ordered Hg₀.₅Zn₀.₅S₀.₅Se₀.₅ (R3m) by DFT (PBEsol) -> shear modulus (Hill average) 19.85 GPa, Young's modulus (Hill average) 53.61 GPa, elastic constant C11 84.48 GPa, elastic constant C12 40.91 GPa, elastic constant C13 44.55 GPa, elastic constant C33 114.1 GPa
hcp Sc (P63/mmc), -3% uniaxial strain along [0001] by DFT (PBEsol) -> mean transverse strain 0.610 %
CsSiCl3 (Pm-3m) by r2SCAN+rVV10 -> energy of formation -1.4 eV/atom
CuI (Cmcm) by DFT (r2SCAN) -> volume 25 Å³/atom; vs experiment: CuI (F-43m): volume = 29.08 Å³/atom (diffraction)
Ba₂La₃As₄ (R3̄m), compare: mixture by PBEsol against the same mixture -> energy in PBEsol above the mixture of its competing phases 32 meV per atom
W₂TiVO₈ (Immm), under biaxial strain of +2.4% in the (001) plane, other dimensions fixed by LDA+U (remark: not the ground state) -> density of states within about 0.4 eV of the Fermi level 0.270 states/eV per atom, spin polarisation near the Fermi level 5.50 %, largest spin moment on one atom 2.012 μB
W₂IrAg (Pmm2) by RPBE (remark: doubtful: it includes the strain energy of another functional's geometry) -> energy of formation 0.3 eV/atom
HfTaCN (P3m1) by DFT (PBEsol) -> volume 11 Å³/atom